Calculated properties

cesium dibromoiodide (space group #166) by HSE06 → computed smallest valence-to-conduction band separation at the same k-point 3.04 eV
RbTlTe₂ (space group #82) by HSE06 → computed smallest valence-to-conduction band separation at the same k-point 0.88 eV
Ba2Zn2ClF7 (space group P21/m) by a hybrid's calculation of manganese's light (HSE06 ΔSCF on r²SCAN+U's structure, scaled to measurement) → Mn²⁺ photoluminescence (PL) energy 1.97 eV
Au₆SeS₃ (space group #1), compare: mixture by PBE → PBE-optimized volume 26.42 A^3/atom, GGA-PBE formation energy E_form -0.069 eV atom⁻¹